Calculated properties

When NbPt2Ni in I4/mmm, No. 139 is calculated with rev-vdW-DF2, the density of states within about 0.2 eV of the Fermi level is 0.504 states/eV per atom and the mean Fermi velocity is 4.327 10⁵ m/s.
When TaTiWSi6 in Fmm2 is calculated with HSE06, the density of states within about 0.2 eV of the Fermi level is 0.194 states/eV per atom.
When In2GeS4 in I-4m2, No. 119 is calculated with LDA, the density of states within about 0.2 eV of the Fermi level is 0.182 states/eV per atom.
When V6InSb in Pm-3 is calculated with SOGGA11, the density of states within about 0.2 eV of the Fermi level is 1.653 states/eV per atom.
When Sc3In4Si2 in P-62m, No. 189 is calculated with TM, the density of states within about 0.2 eV of the Fermi level is 0.524 states/eV per atom.
We ran optPBE-vdW on HfPd7 in Fm-3m, No. 225 (P = 3 GPa) and found that its density of states within about 0.2 eV of the Fermi level is 0.893 states/eV per atom, its shear modulus (Hill average) is 62.31 GPa, its Young's modulus (Hill average) is 167.9 GPa, its elastic constant C11 is 228.0 GPa, its elastic constant C12 is 160.7 GPa and its elastic constant C44 is 93.99 GPa.
When TiNi2Al5 in P2/m, No. 10 is calculated with HSE06, the density of states within about 0.2 eV of the Fermi level is 0.358 states/eV per atom.
When TiNb5Mo6(001) surface in Immm, No. 71 (slab thickness = 20.3 Å) is calculated with HSE06, the density of states within about 0.2 eV of the Fermi level is 0.724 states/eV per atom.
We ran MS2 on CrIr in P4/mmm, No. 123 (with the lattice vectors of VIr) and found that its density of states within about 0.2 eV of the Fermi level is 0.903 states/eV per atom, its mean Fermi velocity is 4.861 10⁵ m/s, its spin polarisation near the Fermi level is 7.03 % and its largest spin moment on one atom is 1.874 μB.
We ran GGA-PBEsol on ZrAu2Al in P63/mmc, No. 194 ((0001) biaxial strain, ε_∥ = -2.4%, ε_⊥ = 0) and found that its density of states within about 0.2 eV of the Fermi level is 0.512 states/eV per atom, its energy relative to the unstrained cell is 24.87 meV/atom and its mean in-plane stress, positive in tension is -9.693 GPa.
When Ti4BN3 in Pm-3m, No. 221 (with the lattice vectors of Zr4BN3) is calculated with LDA+SOC, the density of states within about 0.2 eV of the Fermi level is 0.507 states/eV per atom.
We ran r2SCAN+D3(BJ) on Nb2S in P4/nmm (+3% uniaxial strain along [110], other dimensions held) and found that its density of states within about 0.2 eV of the Fermi level is 0.625 states/eV per atom, its energy relative to the unstrained cell is 14.41 meV/atom and its uniaxial stress, positive in tension is 8.669 GPa.
When VPtTe4 in P2/m is calculated with rev-vdW-DF2, the density of states within about 0.2 eV of the Fermi level is 0.616 states/eV per atom, the spin polarisation near the Fermi level is 47.87 % and the largest spin moment on one atom is 1.577 μB.
We ran BLYP on LuCoGa5 in P4/mmm, No. 123 (uniaxial [110] strain of +1.6%) and found that its density of states within about 0.2 eV of the Fermi level is 0.297 states/eV per atom.
When Zr3NbCN2 in Imm2, No. 44 is calculated with LDA, the density of states within about 0.2 eV of the Fermi level is 0.469 states/eV per atom.
We ran r²SCAN on Zr4NiCu in I422, No. 97 and found that its density of states within about 0.2 eV of the Fermi level is 0.997 states/eV per atom.
We ran HSE06 on AgInBi in F-43m, No. 216 (remark: doubtful) and found that its density of states within about 0.2 eV of the Fermi level is 0.526 states/eV per atom and its mean Fermi velocity is 9.167 10⁵ m/s.
We ran GGA-PBEsol on NbRh2Zn in I4/mmm (+1.8% shear strain between [001] and [110]) and found that its density of states within about 0.2 eV of the Fermi level is 0.381 states/eV per atom, its mean Fermi velocity is 5.667 10⁵ m/s, its energy relative to the unstrained cell is 1.605 meV/atom and its shear stress is 1.977 GPa.
When SrMn2H6 in P6/mmm, No. 191 is calculated with GGA-PBEsol, the density of states within about 0.2 eV of the Fermi level is 0.403 states/eV per atom, the spin polarisation near the Fermi level is -58.65 %, the shear modulus (Hill average) is 31.28 GPa, the Young's modulus (Hill average) is 79.27 GPa, the largest spin moment on one atom is 2.618 μB and the Poisson's ratio (Hill average) is 0.267.
When Fe2AlB2 MAB phase is calculated with GGA-PBEsol, the density of states within about 0.2 eV of the Fermi level is 0.509 states/eV per atom, the spin polarisation near the Fermi level is -11.35 % and the largest spin moment on one atom is 1.208 μB. Experimentally, it has an ordered moment of 1.4 μB (orthorhombic AlFe2B2 type, for Fe, neutron powder diffraction).
We ran GGA-PBEsol on Cs2LiWF6 in Fm-3m, No. 225 and found that its density of states within about 0.2 eV of the Fermi level is 1.584 states/eV per atom, its shear modulus (Hill average) is 6.88 GPa, its Young's modulus (Hill average) is 19.58 GPa, its elastic constant C11 is 44.76 GPa, its elastic constant C12 is 40.58 GPa and its elastic constant C44 is 14.39 GPa.
We ran r²SCAN on MnPtNi4 in Cmmm and found that its density of states within about 0.2 eV of the Fermi level is 0.718 states/eV per atom, its spin polarisation near the Fermi level is -49.72 % and its largest spin moment on one atom is 3.798 μB.
We ran GGA-PBEsol on the (100) surface of TaNi7As2 in I4/mmm (3.7 Å film) and found that its density of states within about 0.2 eV of the Fermi level is 0.718 states/eV per atom.
When UNi2P2 in I4/mmm (+0.75% uniaxial strain along [110]) is calculated with PBEsol+SOC, the density of states within about 0.2 eV of the Fermi level is 1.341 states/eV per atom, the largest spin moment on one atom is 1.202 μB and the largest orbital moment on one atom, in size is 1.420 μB.